| crystal | symmetry | system | functional | remark | result | expt. |
|---|---|---|---|---|---|---|
| Ca2YRh intermetallic | Amm2, orthorhombic | - | r2SCAN+rVV10 | - | exfoliation energy 61.8 meV/Å²; exfoliation energy 233 meV/atom; layer states at Fermi level 0.43 per eV per atom; layer step in vacuum level 0.08 eV; layer thickness between outermost nuclei 5.27 Å | - |
| orthorhombic-I ZrO2 | Pbca, orthorhombic | nitrogen incorporated on the oxygen sublattice, site 8c at 0.0 0.02 0.74 | r2SCAN with HSE06 band edges | further charges may be stable | unpaired electrons (charge +3) 0.00; unpaired electrons (charge +2) 1; unpaired electrons (charge -1) 0.00 | - |
| ZnGaF5 (zinc gallium fluoride) | Immm, orthorhombic | - | HSE06 | - | longest distance from F to its first shell of neighbours 1.899 Å | - |
| Ta3NbC4 | R-3m | - | r2SCAN, from the Fermi surface | - | mean plasma frequency 7.50 eV | - |
| Tl2SnSeTe | P21/m | on the lattice of K2SnSeTe | HSE06 | - | computed band gap 0.87 eV | - |
| Sr2Zr7O16 (strontium zirconium oxide) | R-3, rhombohedral | zirconium-site vacancy, site 18f at 0.0 0.37 0.89 | r2SCAN with HSE06 band edges | - | transition level above valence band (+1/0) 1.49 eV; transition level below conduction band (+1/0) 4.18 eV; transition level above valence band (0/-1) 1.76 eV; transition level below conduction band (0/-1) 3.91 eV | - |
| Ca2MnTa2O8 (calcium manganese tantalum oxide) | C2/c, monoclinic | (001)-oriented surface, outermost layer half a layer of O, subsurface half a layer of O, half a layer of O and O, from the bulk band edges | HSE06 | - | surface electron affinity 2.06 eV | - |
| CuInHfS3 | P21/m | - | HSE06 | - | computed least direct gap 1.55 eV; computed band gap with spin-orbit coupling 1.43 eV; computed least direct gap with spin-orbit coupling 1.55 eV | - |
| TmAlB4 | Pbam | - | r2SCAN | - | mean Bader charge (Tm) 1.67 e; mean Bader charge (Al) 2.21 e; mean Bader charge (B) -0.97 e | - |
| SrBi intermetallic | P4/mmm, tetragonal | - | r2SCAN+rVV10 | - | interband ε2 (3 eV) 4.0; interband ε2 (5 eV) 8.3 | - |
| PbCl4 (lead chloride) | I-42m, tetragonal | at 3 GPa | rVV10 | without LO-TO splitting | highest zone-center phonon frequency 323 cm⁻¹ | - |
| Sr2Rh2Zn3 intermetallic | C2/m, monoclinic | - | r2SCAN | - | unscreened plasma energy of free electrons 3.86 eV; least unscreened plasma energy over polarisations 2.90 eV; lowest plasmon 10.70 eV; plasmonic quality −ε1/ε2 at 633 nm 0.44; sunlight absorbed by an opaque piece 40 %; daylight through a 10 nm film 37 % | - |
| ordered MgTe0.75Se0.25 | Pmn2_1, orthorhombic | - | r2SCAN+rVV10 | - | formation energy -1.13 eV per atom | - |
| Zn3(BO3)2(001) | P-1, triclinic | outermost layer O, subsurface ZnB | r2SCAN | - | computed gap at face 3.14 eV | - |
| NaAg(NO2)2 | Fdd2, orthorhombic | - | r2SCAN | - | bulk over shear modulus 2.56; longitudinal sound speed 3.45 km/s; transverse sound speed 1.75 km/s; mean sound speed 1.96 km/s; Debye temperature 244 K; minimum lattice thermal conductivity 0.67 W/(m K) | - |
| Y2HfTi3Ir4 intermetallic | C222, orthorhombic | +0.8% uniaxial strain along [100] | r2SCAN | - | lowest optical phonon at the zone centre (negative if imaginary) 66.21 cm⁻¹ | - |
| Sr3Ru4Ga4 intermetallic | I-43m, cubic | - | r2SCAN | - | elastic constant (C11) 140 GPa; elastic constant (C12) 61.8 GPa; elastic constant (C44) 43.8 GPa | - |
| SrSnF4 (strontium tin fluoride) | P4/nmm, tetragonal | hole carriers | HSE06 + spin-orbit coupling | - | Seebeck coefficient at 900 K (doping 1e+18 per cm³) 821 μV/K; Seebeck coefficient at 900 K (doping 1e+19 per cm³) 623 μV/K; Seebeck coefficient at 900 K (doping 1e+20 per cm³) 424 μV/K; Seebeck coefficient at 900 K (doping 1e+21 per cm³) 224 μV/K | - |
| Li4SrN2 (lithium strontium nitride) | I4_1/amd, tetragonal | - | r2SCAN + spin-orbit coupling | The undoped crystal's own electrons and holes change the coefficient by 10 μV/K or more up to 10¹⁸ per cm³ at 900 K, and the second set's often at heavier doping and lower temperature too. Those values hang on the gap, and on giving electrons and holes the same relaxation time. r2SCAN usually makes a gap too narrow. HSE06 gives these bands a gap of 1.83 eV | undoped Seebeck coefficient (a, 900 K) -659 μV/K; undoped Seebeck coefficient (c, 900 K) -739 μV/K | - |
| Y3Ru4Si12 (yttrium ruthenium silicide) | Cmce, orthorhombic | - | PBEsol | - | plasma energy 1.9 eV; root mean square Fermi speed 0.31 ×10⁶ m/s; coupling weighted logarithmic mean phonon energy 23 meV; coupling weighted root mean square phonon energy 26 meV; lambda times mean square phonon energy 340 meV²; phonon energy below which half of lambda lies 22 meV | - |
| CsCl-type TiRu | - | - | r2SCAN | - | volume 14.4 Å³ per atom | volume = 14.47 Å³/atom (diffraction) |
| RbCu2VS4 (rubidium copper vanadium sulfide) | Ama2, orthorhombic | - | vdW-DF2 | - | lattice constant a 7.630 Å; lattice constant b 18.679 Å; lattice constant c 5.575 Å | a = 7.382, b = 18.187, c = 5.413 Å (293 K, diffraction, on the paper's own axes) |
| In2SbTe | I4_1/amd, tetragonal | - | r2SCAN+rVV10 | - | shear modulus 30 GPa; Young's modulus 77 GPa | - |
| BaSnO3 (barium tin oxide) | R-3, rhombohedral | neutral barium-site vacancy, 40-atom cell, from the pure elements | LDA | doubtful: it includes the strain energy of another functional's geometry | formation energy 8.63 eV | - |
| Ba2MgAu6Al intermetallic | R-3m, rhombohedral | - | r2SCAN | - | interband ε2 (0.5 eV) 40; interband ε2 (0.75 eV) 33; interband ε2 (1 eV) 28; interband ε2 (1.25 eV) 31; interband ε2 (1.5 eV) 17; interband ε2 (2 eV) 15 | - |
| ordered BeTe0.5Se0.5 | I-42d, tetragonal | - | r2SCAN | - | mean on site force constant (Be) 113 N/m; mean on site force constant (Te) 158 N/m; mean on site force constant (Se) 156 N/m | - |
| Mn2VSn intermetallic | Fm-3m, cubic | - | r2SCAN | - | mean Bader basin volume (Mn) 14.2 Å³; mean Bader basin volume (V) 13.4 Å³; mean Bader basin volume (Sn) 22.3 Å³ | - |
| Y2CoPt intermetallic | Amm2, orthorhombic | - | r2SCAN + spin-orbit coupling | - | orbital moments (spins along c, Co) 0.082 μB | - |
| ZnAlAsSe | R3m | F on Se's site | r2SCAN with HSE06 band edges | - | emission width at 300 K (hole capture at charge -1) 0.40 eV | - |
| MoNi4 intermetallic | I4/m, tetragonal | -1.5% biaxial strain in the (001) plane | AM05 | - | density of states within about 0.2 eV of the Fermi level 1.067 states/eV per atom | - |
| InCrTe3 (indium chromium telluride) | P2_1/m, monoclinic | - | r2SCAN+rVV10 | - | largest spin moment within a sphere 3.20 μB | - |
| ordered Mg0.5Zn2.5Ga4 | I-4, tetragonal | - | r2SCAN | - | shear modulus 27.7 GPa; Young's modulus 72.1 GPa; Poisson ratio 0.30; density 6.16 g/cm³; hydrostatic bulk modulus 61.4 GPa | - |